HSE06 predicts that spinel MnIn₂O₄ has a calculated VBM–CBM gap of 2.4 eV.
HSE06 gives beta-copper(I) thiocyanate (R3m, no. 160) a calculated VBM–CBM gap of 3.5 eV. In experiments on it, the band gap is 3.6 eV (beta, hexagonal (rhombohedral), powder, UV-visible absorption).
r²SCAN+rVV10 predicts that RaS₂ (C2/c, no. 15) (-1.6% biaxial strain in the (001) plane) has a calculated VBM–CBM gap of 2.0 eV.
HSE06 predicts that AcH₂F (P6₃/mmc, no. 194) has a calculated VBM–CBM gap of 3.3 eV.
r²SCAN predicts that Ca₂Cu₂AsSb (P-6m2, no. 187) (+1.2% biaxial strain in the (10-10) plane) has a calculated VBM–CBM gap of 0.0 eV.
r²SCAN gives RaY₂PdO₅ (P4/mbm, no. 127) a calculated VBM–CBM gap of 2.4 eV.
r²SCAN+SOC predicts that a (110)-oriented surface of Ti₄TaRu₅ (P4/mmm, no. 123) (4.3 Å film) has a calculated VBM–CBM gap of 0.0 eV.
rev-vdW-DF2 gives BSF (P3m1, no. 156) a calculated VBM–CBM gap of 3.9 eV.
HSE06 predicts that Mg₂SeBr₂ (P-3m1, no. 164) has a calculated VBM–CBM gap of 4.0 eV.
r²SCANh predicts that WN₂ (tungsten dinitride) (P6₄22, no. 181) has a calculated VBM–CBM gap of 1.6 eV.
GW (G0W0@r²SCAN) gives B-Ta2O5 (C2/c) a calculated VBM–CBM gap of 4.7 eV. Experiment gives Ta2O5 (phase not stated) a band gap of 4.0 eV (n-type).
TM gives Cu₂RuBr₆ (R-3, no. 148) a calculated VBM–CBM gap of 0.0 eV.
r²SCAN predicts that Y3P2Te (P-3m1) has a calculated VBM–CBM gap of 0.0 eV.
HSE06 predicts that Cs₃PuO₄(OH)₂·H₂O (P2₁/c, no. 14) has a calculated VBM–CBM gap of 3.8 eV.
HSE06+D3 gives InGaTeS (Pm, no. 6) (Pm order with 0% unlike pairs) a calculated VBM–CBM gap of 1.2 eV.
r²SCAN predicts that Sc₅Cu (C2/m, no. 12) has a calculated VBM–CBM gap of 0.0 eV.
rSCAN gives Sc₂SbBi (P6₃/mmc, no. 194) (+1% biaxial strain in the (0001) plane) a calculated VBM–CBM gap of 0.0 eV.
HSE06 gives post-perovskite magnesium metagermanate (Cmcm, no. 63) a calculated VBM–CBM gap of 4.7 eV. Measurements on MgGeO3 (Pbca) find an optical gap of 5.68 eV (polycrystal, 295 K, diffuse reflectance).
HSE06 predicts that Sr₄MnPdO₈ (Cmmm, no. 65) has a calculated VBM–CBM gap of 0.4 eV.
r²SCAN predicts that Y₃₁WAg₃₂ (Im-3m, no. 229) has a calculated VBM–CBM gap of 0.0 eV.
r²SCAN gives Mg₃₆RuIr₁₇ (P4/mmm, no. 123) a calculated VBM–CBM gap of 0.0 eV.
PBEsol predicts that HfCuPb (Pnma, no. 62) has a calculated VBM–CBM gap of 0.0 eV.
HSE06 predicts that Ca₂Au₂AsSb (P3m1, no. 156) has a calculated VBM–CBM gap of 0.0 eV.
LDA gives RbScTe₂ (P6₃/mmc, no. 194) (+1.6% biaxial strain in the (0001) plane) a calculated VBM–CBM gap of 0.7 eV.
HSE06 gives CsMnSbS₃ (Cmcm, no. 63) a calculated VBM–CBM gap of 0.9 eV.
HSE06 predicts that a (110)-oriented surface of ZrRhCuIn (F-43m, no. 216) (6.8 Å film) has a calculated VBM–CBM gap of 0.0 eV.
HSE06 predicts that Ba₂LaCo₂TaO₈ (P2/m, no. 10) has a calculated VBM–CBM gap of 1.6 eV.
HSE06 gives CdZn₂Te₃ (Cc, no. 9) (+1.5% biaxial strain in the (001) plane, other dimensions held) a calculated VBM–CBM gap of 1.8 eV.
HSE06 predicts that CdSiN2 (Pna21) has a calculated VBM–CBM gap of 2.8 eV.
r²SCAN0 predicts that low-temperature argyrodite Ag₈SnSe₆ (on the r2SCAN structure) (remark: it relaxed far from the starting structure) has a calculated VBM–CBM gap of 1.7 eV. Experimentally, Ag8SnSe6 (Pmn21) has an optical gap of 0.83 eV (β', 295 K, absorption edge).
HSE06 gives HoBiBr₆ (C2, no. 5) (remark: 4f levels left out) a calculated VBM–CBM gap of 4.4 eV.
HSE06 gives Pb₂NiPuO₈ (Cmmm, no. 65) a calculated VBM–CBM gap of 2.5 eV.